Crystal	Symmetry	Method	Remark	Result	experiment
Cd₂MnS₃	Cm, #8	DFT-r2SCAN	-	distance to the convex hull 13 meV atom⁻¹; E_coh per atom 3.27 eV/atom; density 4.32 g/cm³	-
antimony phosphate	Pnma, #62	r2SCAN+rVV10	-	minimum P–O interatomic distance 1.53 Å; minimum Sb–O interatomic distance 2.00 Å	-
CdZnSe2	Pmn21	mBJ	-	calculated largest E_g near the Fermi energy 2.223 eV; calculated occupied-unoccupied gap 2.223 eV	CdZnSe2 (alloy, F-43m): band gap = 2.1 eV (experimental value quoted from Adachi's 2009 compilation)
RbErBeF₆	P2₁/m, #11	DFT-HSE06	4f levels left out	calculated energy band gap 9.90 eV	-